Computed values

Formula	Symmetry	Method	Electronic dielectric permittivity εel (r2SCAN meta-GGA)	measured
monoclinic B1 Ba1 Be1 F7	No. 4	DFT-r2SCAN	2.02	-
orthorhombic Na1 Sb1 Te2	No. 43	DFT-r2SCAN	12.50	-
BaSrAs2	P63/mmc	DFT-r2SCAN	8.60	-
monoclinic Li1 S2 Sb1	No. 12	DFT-r2SCAN	7.17	-
CsCu3O2	P-3m1	DFT-r2SCAN	4.67	-
orthorhombic Ag1 As3 Ca3 Na2	No. 38	DFT-r2SCAN	8.85	-
tetragonal Hg1 Se4 Sn1 Tl2	No. 121	DFT-r2SCAN	9.27	-
orthorhombic H4 Li2 Mg1	No. 55	DFT-r2SCAN	3.49	-
clinocervantite (SbO2)	-	DFT-r2SCAN	4.73	-
monoclinic Ag1 Li5 O3	No. 12	DFT-r2SCAN	3.97	-
monoclinic C1 N1 Rb1 S1	No. 8	DFT-r2SCAN	2.74	-
tetragonal Ag1 Cl2 Cs1	No. 122	DFT-r2SCAN	2.99	-
rhombohedral Bi2 Te3	No. 160	DFT-r2SCAN	23.08	Bi2 Te3 (R-3m): electronic permittivity 85 (in the basal plane)
trigonal Hg1 O3 Ta1	No. 162	DFT-r2SCAN	4.57	-
PbIF	P4/nmm	DFT-r2SCAN	5.14	-
hexagonal Mg2 N2 Sr1	No. 194	DFT-r2SCAN	5.40	-
hexagonal K1 Li1 Te1	No. 194	DFT-r2SCAN	4.01	-
tetragonal Cs2 Ge1 Hg1 Te4	No. 121	DFT-r2SCAN	6.82	-
orthorhombic Au2 Ba1 P4	No. 70	DFT-r2SCAN	11.39	-
rhombohedral Be4 Na1 P3	No. 166	DFT-r2SCAN	7.60	-
triclinic Hf3 Lu4 O12	No. 2	DFT-r2SCAN	4.15	-
tetragonal Ac2 O2 Te1	No. 139	DFT-r2SCAN	5.61	-
wurtzite ZnO	P63mc	DFT-r2SCAN	4.37	electronic permittivity 3.75 (wurtzite)
tetragonal Cs3 Na1 O8 W2	No. 81	DFT-r2SCAN	2.31	-
rhombohedral Br1 O3 Rb1	No. 160	DFT-r2SCAN	2.73	-
rock-salt KCl	Fm-3m	DFT-r2SCAN	2.28	electronic permittivity 2.19
hexagonal ordered K0.5Na0.5Te	No. 194	DFT-r2SCAN	4.74	-
wurtzite-derived ZnTiN2	-	DFT-r2SCAN	7.27	-
Zr2N2ICl	R3m	DFT-r2SCAN	6.01	-
tetragonal F1 P1 Sr1 Zn1	No. 129	DFT-r2SCAN	6.24	-
monoclinic As2 Li1 O7 P1	No. 4	DFT-r2SCAN	2.92	-
K2BaSnTe4	I-42m	DFT-r2SCAN	6.29	-